{"formula": "cubic gallium antimonide (111)A/rhombohedral molybdenum disulfide (0001) interface", "xc": "r2SCAN+rVV10 with HSE06 band edges", "valence band discontinuity ΔEv (positive if higher in GaSb) [eV]": 1.03, "conduction band discontinuity ΔEc (positive if higher in GaSb) [eV]": 0.237}
{"formula": "TiV14Cr", "sg": "Cmmm, #65", "xc": "r2SCAN", "worst-axis ρ0λ [×10⁻¹⁶ Ω m²]": 11.0, "transport spin polarization Pt [%]": 15}
{"formula": "BiNiO3", "sg": "R-3, #148", "xc": "r2SCAN+U", "Bi 6s projected DOS at the Fermi level (states/eV per Bi atom)": 0.27, "Bi 6p projected DOS at the Fermi level (states/eV per Bi atom)": 0.005, "Ni 3d projected DOS at the Fermi level (states/eV per Ni atom)": 0.14, "O 2p projected DOS at the Fermi level (states/eV per O atom)": 0.29}
{"formula": "MgMnN2", "sg": "R-3m, #166", "case": "at a temperature of 600 K", "xc": "r2SCAN", "upper cut-off frequency enclosing 50% of the integrated spectral thermal conductivity κ(ω) [cm^-1]": 175, "upper cut-off frequency enclosing 90% of the integrated spectral thermal conductivity κ(ω) [cm^-1]": 386}
{"formula": "bilayer with MoTeSe on top of zirconium disulfide", "xc": "r2SCAN+rVV10 with HSE06 band edges", "remark": "this method failed a lab check: barrier for holes", "valence band discontinuity ΔEv (positive if higher in ZrS2) [eV]": -1.14}
{"formula": "TaV2Mo", "sg": "P4/mmm, #123", "xc": "r2SCAN", "C_abs/V of a small sphere in water (400–700 nm) [μm²/μm³]": 11, "C_abs/V of a small sphere in water (700–1350 nm) [μm²/μm³]": 4.8}
{"formula": "VMoAl", "sg": "Cmcm, #63", "xc": "r2SCAN", "magnitude of the Mo quadrupole coupling constant [MHz]": 2.22, "highest ν_NQR(Mo) [MHz]": 0.593, "EFG tensor eigenvalue Vzz for Al [×10²¹ V/m²]": -0.68, "EFG asymmetry (Al)": 0.47, "magnitude of the Al quadrupole coupling constant [MHz]": 2.41, "highest ν_NQR(Al) [MHz]": 0.695}
{"formula": "Cs3LaI6", "sg": "P4_2/m, #84", "xc": "r2SCAN+rVV10 and r2SCAN", "wavenumber ν̃ of the most intense IR line [cm^-1]": 136, "absolute infrared intensity of the most intense band [km/mol]": 267, "sum of infrared (IR) band intensities [km/mol]": 659, "maximum polar LO phonon wavenumber [cm^-1]": 156}
{"formula": "C20H16N2O", "sg": "P-1, #2", "xc": "r2SCAN+rVV10", "shortest C–H distance [Å]": 1.08, "shortest C–N distance [Å]": 1.30, "shortest C–O distance [Å]": 1.36, "NN C–C separation [Å]": 1.37}
{"formula": "CsInW2O8", "sg": "P-3m1, #164", "case": "-2% (10-10) biaxial strain", "xc": "SevenNet-l3i5 (machine-learned potential)", "volume [Å³ per atom]": 21}
{"formula": "Cd3Te2S", "sg": "P3m1, #156", "xc": "r2SCAN+rVV10", "compressive thermal stress along a per unit temperature rise in a fixed cell at 300 K [MPa/K]": 0.61, "thermal pressure coefficient along the b axis at 300 K [MPa/K]": 0.61, "c-axis thermal pressure coefficient at 300 K [MPa/K]": 0.47}
{"formula": "RbAlF4", "sg": "P4/mbm, #127", "case": "hole carriers", "xc": "HSE06 + SOC", "thermoelectric power at 300 K and a carrier density of 1e+18 cm⁻³ [uV/K]": 782, "thermoelectric power at 300 K and a carrier density of 1e+19 cm⁻³ [uV/K]": 584, "thermoelectric power at 300 K and a carrier density of 1e+20 cm⁻³ [uV/K]": 387, "thermoelectric power at 300 K and a carrier density of 1e+21 cm⁻³ [uV/K]": 201}
{"formula": "Na3SiSe4", "sg": "P2_1/c, #14", "case": "H(i) center", "xc": "r2SCAN+rVV10 with HSE06 band edges", "spectral width of the emission at T = 300 K (e⁻ capture, initial q = 0) [eV]": 0.50}
{"formula": "Zr2AtBr5", "sg": "Amm2, #38", "xc": "r2SCAN+rVV10", "EFG tensor eigenvalue Vzz for Zr [×10²¹ V/m²]": -12.5, "EFG asymmetry (Zr)": 0.16, "magnitude of the Zr quadrupole coupling constant [MHz]": 53.1, "highest ν_NQR(Zr) [MHz]": 15.8, "EFG tensor eigenvalue Vzz for At [×10²¹ V/m²]": 43.2, "EFG asymmetry (At)": 0.97}
{"formula": "SrRhGa4Ge2", "sg": "P4/mmm, #123", "xc": "r2SCAN", "hyperbolic bandwidth [eV]": 0.00, "mean ε2 over 800–2500 nm (interband only, no Drude term)": 36}
{"formula": "enargite-type Cu3SbS4", "xc": "r2SCAN", "formation enthalpy [eV/atom]": -0.3, "lab value": "Cu3SbS4 (I-42m): formation enthalpy -248 kJ/mol, or -0.321 eV/atom (powder, 298 K, EMF)"}
{"formula": "LaIrP", "sg": "I4_1md, #109", "xc": "r2SCAN", "ΔSC [meV]": 0.85, "relative width of the superconducting gap distribution [%]": 39, "London penetration depth λL [nm]": 83, "ξ [nm]": 54, "phonon-enhanced Sommerfeld coefficient [mJ/(K² mol of formula units)]": 6.6, "sum of the spin-up and spin-down DOS at the Fermi energy [per eV per atom]": 0.52}
{"formula": "Ba2PdOsO6", "sg": "C2/m", "xc": "r2SCAN", "Ba 5p orbital occupancy per atom": 5.9, "EF-referenced center of mass of the occupied Ba 5p partial DOS [eV]": -11.84, "Pd 4d orbital occupancy per atom": 8.5, "EF-referenced center of mass of the occupied Pd 4d partial DOS [eV]": -2.76, "Os 5d orbital occupancy per atom": 5.1, "EF-referenced center of mass of the occupied Os 5d partial DOS [eV]": -5.21}
{"formula": "La4SnSb2Te", "sg": "I-4m2, #119", "xc": "r2SCAN+rVV10", "Te 5s projected DOS at the Fermi level (states/eV per Te atom)": 0.00, "Te 5p projected DOS at the Fermi level (states/eV per Te atom)": 0.016}
{"formula": "Ag2Mn2Fe(PO4)3", "sg": "C2", "xc": "r2SCAN+U", "G [GPa]": 44, "Young's modulus (Y) [GPa]": 117}
{"formula": "BaCd2O3", "sg": "P-3m1, #164", "case": "cell parameters taken from SrCd2O3", "xc": "N12-SX", "computed energy band gap [eV]": 2.4}
{"formula": "Ag5Au6Ga", "sg": "Cmmm, #65", "xc": "r2SCAN", "plasma frequency [eV]": 6.87, "root mean square (RMS) electron velocity on the Fermi surface [×10⁵ m/s]": 10.5, "bulk resistivity × electron mean free path [×10⁻¹⁶ Ω m²]": 11.5, "minimum plasma frequency [eV]": 6.71, "maximum plasma energy ħω_p [eV]": 7.06, "product of bulk resistivity and mean free path (ρ0λ) along the optimal axis [×10⁻¹⁶ Ω m²]": 10.7}
{"formula": "NaCaAlH6", "sg": "F-43m, #216", "xc": "r2SCAN shifted to the HSE06 gap", "threshold energy for direct absorption of 10 per micrometer [eV]": 4.89, "α at 589 nm (direct transitions only) [per μm]": 0.00, "theoretical maximum power conversion efficiency of a 0.5 μm thick solar cell from direct absorption [%]": 0.1}
{"formula": "RbBeI3", "sg": "C2/m, #12", "xc": "r2SCAN+rVV10", "E_above_hull [meV atom⁻¹]": 6, "cohesive energy per atom [eV/atom]": 2.91, "ρ [g/cc]": 4.21, "E_form (SOC) [eV/atom]": -1.079}